DFT results

crystal	space group	functional	result	expt.
AZTS (Ag2ZnSnS4)	I-42m, #121	r²SCAN	calculated direct band gap 0.67 eV; bandgap calculated with spin–orbit coupling (SOC) 0.65 eV	-
(N2H6)Cl2	Pa-3, #205	r2SCAN+rVV10	calculated direct band gap 5.98 eV	-
ordered Mg2Sn0.5Ge0.5	P4/mmm, #123	HSE06	calculated direct band gap 0.29 eV; bandgap calculated with spin–orbit coupling (SOC) 0.17 eV; calculated lowest direct energy gap with spin–orbit effects 0.17 eV	-
AuScS2	P63/mmc, #194	HSE06	calculated direct band gap 2.14 eV; bandgap calculated with spin–orbit coupling (SOC) 1.82 eV	-
LiYbW2O8	P2/c, #13	HSE06	calculated direct band gap 4.64 eV	-
β-potassium tetrafluoroargentate(II)	-	r²SCAN	calculated direct band gap 1.75 eV	-
Rb2LaPuO6	Fm-3m	HSE06	calculated direct band gap 3.27 eV	-
ordered Mg0.5Zn0.5S	Cmmm, #65	HSE06	calculated direct band gap 3.76 eV; crystal density 2.85 g cm⁻³; decomposition energy ΔEd (compound minus competing phases) 51 meV atom⁻¹	-
KPuF6	P-31c	HSE06	calculated direct band gap 3.84 eV	-
yellow-phase caesium lead iodide	-	HSE06	calculated direct band gap 3.28 eV	-
KTaOCl4	C2, #5	HSE06+D3	calculated direct band gap 4.31 eV; bandgap calculated with spin–orbit coupling (SOC) 4.20 eV; crystal density 3.89 g cm⁻³; decomposition energy ΔEd (compound minus competing phases) 1 meV atom⁻¹	-
ordered HfSe1.5S0.5	Pmn21, #31	HSE06	calculated direct band gap 1.34 eV; bandgap calculated with spin–orbit coupling (SOC) 1.13 eV; calculated lowest direct energy gap with spin–orbit effects 1.19 eV	HfSe1.5S0.5 (alloy, P-3m1): band gap = 1.35 eV (300 K, optical absorption edge)
Na3ScCr2S6	C2/m, #12	HSE06	calculated direct band gap 2.84 eV	-
Hf2ON2	P1, #1	HSE06	calculated direct band gap 3.21 eV; bandgap calculated with spin–orbit coupling (SOC) 3.13 eV; calculated lowest direct energy gap with spin–orbit effects 3.21 eV	-
BiMnO(AsO4)	P-1, #2	HSE06	calculated direct band gap 3.50 eV; bandgap calculated with spin–orbit coupling (SOC) 3.27 eV	-
Rb2Ti(IO3)6	R-3, #148	HSE06	calculated direct band gap 4.16 eV; bandgap calculated with spin–orbit coupling (SOC) 3.98 eV; calculated lowest direct energy gap with spin–orbit effects 4.14 eV	-
CsCr2F6	Imma	HSE06	calculated direct band gap 0.36 eV	-
Cu3BO6	Pnma	HSE06	calculated direct band gap 1.70 eV	-
ferric selenate (Fe2(SeO4)3)	P21/c, #14	HSE06	calculated direct band gap 3.91 eV	-
fluorite cerium(IV) oxide	-	HSE06	calculated direct band gap 3.67 eV; bandgap calculated with spin–orbit coupling (SOC) 3.46 eV	smallest direct gap = 3.37 eV (fluorite, powder, diffuse reflectance), band gap = 3.2 eV (approximate value)
BaTe3S6	Cmc21, #36	HSE06	calculated direct band gap 1.28 eV; bandgap calculated with spin–orbit coupling (SOC) 0.95 eV; calculated lowest direct energy gap with spin–orbit effects 1.19 eV	-
SrPbSiO4	P212121, #19	HSE06	calculated direct band gap 5.04 eV; bandgap calculated with spin–orbit coupling (SOC) 4.58 eV; calculated lowest direct energy gap with spin–orbit effects 4.58 eV	-
YSbSe3	P21/m, #11	r2SCAN+rVV10	calculated direct band gap 1.44 eV; bandgap calculated with spin–orbit coupling (SOC) 1.00 eV	-
KMoCl6	Cm, #8	HSE06	calculated direct band gap 1.41 eV	-
FrAuBr3	I4/mmm, #139	HSE06	calculated direct band gap 0.89 eV; bandgap calculated with spin–orbit coupling (SOC) 0.84 eV; calculated lowest direct energy gap with spin–orbit effects 0.88 eV	-
KLiS5	P-1	HSE06	calculated direct band gap 0.79 eV; bandgap calculated with spin–orbit coupling (SOC) 0.51 eV; calculated lowest direct energy gap with spin–orbit effects 0.79 eV	-
MnAl2Te4	I-4, #82	HSE06	calculated direct band gap 2.64 eV; bandgap calculated with spin–orbit coupling (SOC) 2.39 eV	-
SrO3	Aea2, #41	HSE06	calculated direct band gap 4.48 eV; bandgap calculated with spin–orbit coupling (SOC) 4.48 eV	-
Ag2SnTe2	C2/c	HSE06	calculated direct band gap 0.63 eV; bandgap calculated with spin–orbit coupling (SOC) 0.56 eV; calculated lowest direct energy gap with spin–orbit effects 0.61 eV	-
BaCaHfO4	Pnma, #62	HSE06	calculated direct band gap 5.46 eV; bandgap calculated with spin–orbit coupling (SOC) 5.37 eV; crystal density 6.34 g cm⁻³; decomposition energy ΔEd (compound minus competing phases) 137 meV atom⁻¹	-
Rb3YAc2Se6	C2/m	r2SCAN+rVV10	calculated direct band gap 2.84 eV; bandgap calculated with spin–orbit coupling (SOC) 2.50 eV	-
pyrochlore lutetium digermanate	-	HSE06	calculated direct band gap 5.50 eV; bandgap calculated with spin–orbit coupling (SOC) 5.29 eV; crystal density 8.53 g cm⁻³; decomposition energy ΔEd (compound minus competing phases) 6 meV atom⁻¹	-